Simulation summary

At the r²SCAN level, hexagonal Si3Th2Y3 (space group P63/mcm) shows a volume of 26 Å^3/atom.

At the r²SCAN level, triclinic zinc hexathiohypodiphosphate (space group P-1) shows an E_exf per unit area of 4.2 meV Å⁻².

According to PBEsol on HSE06 bands + spin-orbit coupling, tetragonal GaN3Sc2 (space group I4/mmm) has a μh in the basal plane at room temperature of 199.3 cm2/V·s, a μh along c at room temperature of 96.42 cm2/V·s, a μp (∥ stress, 300 K) of 96.42 cm2/V·s and a mean hole mobility transverse to the applied stress at room temperature of 199.3 cm2/V·s.

According to r²SCAN, Sr(N3)2 (space group I4/mcm) (remark: without LO-TO splitting) has a top zone-centre optical mode of 2204 cm⁻¹.

According to r²SCAN, tetragonal InSSe3Zn3 (space group P4/mmm) has a volume of 20 Å^3/atom.

At the PBE level, cubic AlCa2O6Sb (space group Fm-3m) shows a density of 4.67 g/cm3, a signed distance to the hull of all other phases (positive above) of 89 meV/atom and an energy of cohesion of 5.30 eV atom⁻¹.

According to revPBE, rhombohedral calcium subnitride (space group R-3m) has a lowest zone-center optical phonon frequency (negative if imaginary) of 166.6 cm⁻¹.

According to RPBE, the tetragonal As2NiU (001) surface (space group P4/nmm) has a ΔE_H (RPBE) of 0.04 eV.

According to HSE06 under pressure (with r2SCAN's cells and pressures), tetragonal N2Se10Sn5 (space group I-4) has a HSE06 volume deformation potential of the minimum direct band gap of 1.25 eV.

At the r²SCAN level, monoclinic barium metaphosphate (space group Pc) shows an enthalpy of formation of -2.7 eV atom⁻¹.

According to a search for the first reaction (r2SCAN), in part estimated by learned potentials, hexagonal N2NaU (space group P63/mmc) (remark: the crystal is unstable) has an energy liberated by reaction with solid H2O of 1.76 eV per molecule.

At the r²SCAN level, rhombohedral As2CsS2Y3 (space group R-3m) shows an enthalpy of formation of -2.0 eV atom⁻¹.

At the r²SCAN level, tetragonal Cu2Te2Tl (space group I4/mmm) shows a second-highest principal plasma energy divided by the highest of 1.

According to G₀W₀@r2SCAN, tetragonal ordered Sr0.5Ca0.5O (space group I41/amd) has a calculated difference between the direct and fundamental G0W0 band gaps without excitonic effects of 0.00 eV.

According to r²SCAN, Hf2TiC3 (space group P-3m1) has a density of electronic states g(E) within roughly 0.2 eV on either side of the Fermi level of 0.126 states/eV per atom, a Voigt–Reuss–Hill shear modulus of 188.4 GPa, a VRH-averaged elastic modulus E of 450.7 GPa, a C11 of 496.7 GPa, a C12 of 121.2 GPa and a C13 of 124.2 GPa.

At the r²SCAN level, rhombohedral gallium monosulfide (space group R-3m) shows a calculated Kane energy EP of the lowest direct interband transition of 2.63 eV and a calculated absorption onset relative to the band gap of 0.45 eV.

According to PET-MAD-S 1.6+D3(BJ) (machine-learned potential), a sheet of monoclinic ordered InSbSe1.5Te1.5 (space group Cm) (1-layer) has a cleaving energy of 0.4 J/m^2.

According to r²SCAN, CoIrBe2 (space group Fm-3m) has a density of 11.15 g/cm3, a signed distance to the hull of all other phases (positive above) of 40 meV/atom, an energy of cohesion of 5.28 eV atom⁻¹ and an electronic density of states at the Fermi level N(EF) of 0.26 per eV per atom.

According to PBE force theorem, Monte Carlo, cubic LaMnNi4 (space group F-43m) (transition: Curie) has a TC (magnetic force theorem) of 260 K.

At the r2SCAN+rVV10 level, cubic H6Rb2Si (space group Fm-3m) shows a density of 2.63 g/cm3, a signed distance to the hull of all other phases (positive above) of -54 meV/atom and an energy of cohesion of 2.55 eV atom⁻¹.

At the HSE06 level, orthorhombic magnesium tin nitride (space group Pmc21) shows a calculated smallest valence-to-conduction band separation at the same k-point of 2.17 eV, a density of 5.15 g/cm3 and a signed distance to the hull of all other phases (positive above) of -30 meV/atom. Experimentally, MgSnN2 (alloy, Fm-3m) has a band gap of 2.3 eV.

According to PBEsol, rhombohedral AuPt (space group R-3m) has a bulk resistivity at room temperature of 4 micro-ohm cm. When Au0.5Pt0.5 (alloy) is measured, the resistivity is 43.5 μΩ cm (quenched single-phase solid solution, approximate maximum near 50% Au).

At the vdW-DF2 level, a sheet of orthorhombic indium monobromide (space group Cmcm) (1-layer) shows a cleaving energy of 0.2 J/m^2.

According to r2SCAN+rVV10, rhombohedral ordered Cs1.5Na0.5O (space group R-3m) has a volume of 30 Å^3/atom.

At the r2SCAN+rVV10 level, beta-silver orthovanadate shows an enthalpy of formation of -1.2 eV atom⁻¹.

At the r²SCAN level, Na8Pd3As (space group R-3m) shows an α_sol (flat surface) of 48 %, a plasmonic figure of merit −ε′/ε″ at 633 nm of 0.09, a spectral reflectance at 633 nm of 42 %, a daylight transmittance at a film thickness of 10 nm of 46 %, a 633 nm reflectivity contrast between light polarizations of 12 points and a second-highest principal plasma energy divided by the highest of 1.

According to r²SCAN, orthorhombic F2InO2Tl (space group Fdd2) has a magnetization M of 0.0 μB per atom.

At the r2SCAN+rVV10 level, monoclinic ordered K0.5Li0.5BeF3 (space group P21) shows a density of 2.49 g/cm3 and an energy of cohesion of 4.94 eV atom⁻¹.

According to PBEsol, CaCrS4 (space group I41/amd) has a density of 2.576 g/cm3, a mean NN distance of 2.193 Å, a cell parameter a of 8.976 Å, a c of 7.050 Å and an average first-shell bond length around the S site of 2.059 Å.

According to PBEsol, Cs2PdH2 (space group I4/mmm) has a magnetization M of 0.0 μB per atom.

According to PBEsol, tetragonal Ca2Pd (space group I4/mmm) has an enthalpy of formation of -0.5 eV atom⁻¹.

At the anisotropic Eliashberg theory in PBEsol level, rhombohedral CNTh2 (space group R-3m) shows an anisotropic Eliashberg Tc of 2.7 K.